- Ba6PtAgIn [P312, #149]: r²SCAN shear modulus 6.5 GPa, Young's modulus 17.2 GPa, Poisson ratio 0.32, density 4.53 g/cm³, hydrostatic bulk modulus 16.3 GPa, universal anisotropy index 0.31
- Na2GeBr2Cl2 [Cmmm, #65]: PET-OMat-S (machine-learned potential) elastic Debye temperature 188.4 K
- CClN [R3m, #160]: HSE06+D3 volume 21.3 Å³/atom [expt.: CClN (Pmmn): volume 21.63 Å³/atom (diffraction)]
- Y3Pd3Ga2 [Cmcm, #63]: r²SCAN states at the Fermi level per eV per atom of its element (Y 4d) 0.95, states at the Fermi level per eV per atom of its element (Pd 4d) 0.20, states at the Fermi level per eV per atom of its element (Ga 4s) 0.041, states at the Fermi level per eV per atom of its element (Ga 4p) 0.83